Task: estimate the r2SCAN+U result for triclinic Cu₃(PO₄)₂ (space group P1̄, #2).
Answer: shear modulus 52 GPa and Young's modulus (Y) 131 GPa

Q: What does r2SCAN+D4 give for LiUO3Br (space group Imma)?
A: The shear modulus is 16 GPa and the Young's modulus (Y) is 42 GPa.

Task: estimate the r2SCAN+rVV10 result for tetragonal Ge₅AsTe₄ (space group I4/mmm, #139).
Answer: shear modulus 22.9 GPa, Young's modulus (Y) 59.3 GPa, Poisson's ratio (μ) 0.30, mass density 6.36 g/cm^3, bulk modulus 46.4 GPa and universal anisotropic index 3.5

Task: estimate the r2SCAN+rVV10 result for orthorhombic Ti₃GeO₈ (space group Cmmm, #65).
Answer: shear modulus 125 GPa and Young's modulus (Y) 320 GPa

Q: What does DFT (r2SCAN) give for triclinic Na₂₆ScNb₇O₃₂ (space group P1, #1)?
A: The shear modulus is 33 GPa and the Young's modulus (Y) is 85 GPa.

Task: estimate the DFT (r2SCAN) result for Zr4MnBi2 (space group I4/mcm).
Answer: shear modulus 48 GPa and Young's modulus (Y) 118 GPa

Q: What does DFT (r2SCAN) give for monoclinic MgTi₂O₅ (space group P2₁, #4)?
A: The shear modulus is 78.6 GPa, the Young's modulus (Y) is 205 GPa, the Poisson's ratio (μ) is 0.30, the mass density is 3.66 g/cm^3, the bulk modulus is 172 GPa and the universal anisotropic index is 0.30.
Experimentally, MgTi2O5 (Cmcm) has a Young's modulus of 241 GPa (polycrystal) and a density of 3.66 g/cm³ (theoretical full density). Experimentally, MgTi2O5 (karrooite (pseudobrookite type), Cmcm) has a bulk modulus of 158 GPa (disordered cations, K' fixed at 4, high-pressure X-ray diffraction).

Task: estimate the DFT (r2SCAN) result for cubic Y₁₂Co₆Pd (space group Im3̄, #204).
Answer: shear modulus 19.7 GPa, Young's modulus (Y) 52.6 GPa, Poisson's ratio (μ) 0.33, mass density 5.68 g/cm^3, bulk modulus 52.2 GPa and universal anisotropic index 0.55

Task: estimate the DFT (r2SCAN) result for cubic Ni₇BeSi₁₆ (space group Fm3̄m, #225).
Answer: shear modulus 49 GPa and Young's modulus (Y) 132 GPa

Task: estimate the r2SCAN+rVV10 result for Ba3Al3As5 (space group R-3c).
Answer: shear modulus 20.4 GPa, Young's modulus (Y) 52.3 GPa, Poisson's ratio (μ) 0.28, mass density 4.50 g/cm^3, bulk modulus 40.2 GPa and universal anisotropic index 0.58
In the lab, it shows a density of 4.499 g/cm³ (rhombohedral, 200 K, from X-ray cell).

Q: What does DFT (r2SCAN) give for CsCl-type TmCd?
A: The shear modulus is 34 GPa and the Young's modulus (Y) is 86 GPa.

Task: estimate the DFT (r2SCAN) result for Sr2ZnAl7 (space group P-4m2).
Answer: shear modulus 36.5 GPa, Young's modulus (Y) 90.5 GPa, Poisson's ratio (μ) 0.24, mass density 3.27 g/cm^3, bulk modulus 57.7 GPa and universal anisotropic index 0.11

Q: What does DFT (r2SCAN) give for hexagonal Mg₃PdGa₂Al₃ (space group P6̄2m, #189)?
A: The shear modulus is 19.9 GPa, the Young's modulus (Y) is 55.0 GPa, the Poisson's ratio (μ) is 0.38, the mass density is 4.16 g/cm^3, the bulk modulus is 75.5 GPa and the universal anisotropic index is 6.4.

Q: What does r2SCAN+rVV10 give for monoclinic C₁₀H₁₆N₂S₂ (space group C2/c, #15)?
A: The shear modulus is 5.3 GPa, the Young's modulus (Y) is 14.2 GPa, the Poisson's ratio (μ) is 0.33, the mass density is 1.44 g/cm^3, the bulk modulus is 13.8 GPa and the universal anisotropic index is 2.8.

Q: What does DFT (r2SCAN) give for Ti2Pd3Au2 (space group C2/m)?
A: The shear modulus is 55.8 GPa, the Young's modulus (Y) is 151 GPa, the Poisson's ratio (μ) is 0.35, the mass density is 12.1 g/cm^3, the bulk modulus is 167 GPa and the universal anisotropic index is 1.1.

Task: estimate the r2SCAN+U result for monoclinic CaV₂O₆ (space group C2/m, #12).
Answer: shear modulus 29 GPa and Young's modulus (Y) 69 GPa